First-principles data

At the r2SCAN+U level, Li2CoO2 (P-3m1) shows a bulk modulus of 125 GPa.

At the r2SCAN+rVV10 and r2SCAN level, Bi2Ge2Te5 (R3m) (remark: signs depend on the cell's orientation) shows a piezoelectric strain coefficient (d15) of -8.0 pC/N, a piezoelectric strain coefficient (d22) of -12.9 pC/N, a piezoelectric strain coefficient (d31) of 4.7 pC/N and a piezoelectric strain coefficient (d33) of -22.1 pC/N.

At the DFT (r2SCAN) level, FeNiPt2 (I4/mmm) shows a reflectance (450 nm) of 66 %, a reflectance (550 nm) of 64 %, a reflectance (633 nm) of 65 % and a reflectance (650 nm) of 64 %.

At the hybrid DFT (HSE06) level, K2Ca2SbBi (P4mm) shows a formation energy of -0.86 eV/atom.

According to r2SCAN+rVV10, SnSbSe3 (P21/m) has a vibrational free energy (50 K) of 18 meV/atom, a vibrational free energy (100 K) of 11 meV/atom, a vibrational free energy (200 K) of -18 meV/atom, a vibrational free energy (298 K) of -58 meV/atom, a vibrational free energy (600 K) of -227 meV/atom and a vibrational free energy (1000 K) of -511 meV/atom.

According to DFT (r2SCAN), CaTa2O6 (calcium metatantalate) (P-31m) has a shear modulus of 55 GPa and a Young's modulus of 143 GPa.

According to DFT (r2SCAN), VO2 (vanadium(IV) oxide) (Fm-3m) has a volume of 8.8 Å³/atom. Experiment gives VO2 (P21/c) a volume of 9.84 Å³/atom (diffraction).

According to r2SCAN+rVV10, BaCe2ZnP4 (Cmcm) has an energy above hull of 45 meV/atom, a cohesive energy of 4.63 eV/atom and a density of 5.08 g/cm³.

At the DFT (r2SCAN) level, Ca2ScRh7P3 (I-4m2) shows a unscreened plasma energy of free electrons of 3.25 eV, a least unscreened plasma energy over polarisations of 1.93 eV, a lowest plasmon of 13.72 eV, a plasmonic quality −ε1/ε2 at 633 nm of 0.30, a sunlight absorbed by an opaque piece of 40 % and a daylight through a 10 nm film of 27 %.

According to DFT (r2SCAN), Ru2InP (Pmmn) has an interband ε2 (0.5 eV) of 21, an interband ε2 (0.75 eV) of 23, an interband ε2 (1 eV) of 20, an interband ε2 (1.25 eV) of 17, an interband ε2 (1.5 eV) of 18 and an interband ε2 (2 eV) of 12.

At the DFT (r2SCAN) level, LaSc2Pd4Al (R-3m) shows a formation energy of -0.86 eV/atom.

According to DFT (r2SCAN), Mg2ZnWN4 (I-42m) (temp. 600 K) has a lattice thermal conductivity (a) of 19 W/(m K), a lattice thermal conductivity (b) of 19 W/(m K) and a lattice thermal conductivity (c) of 14 W/(m K).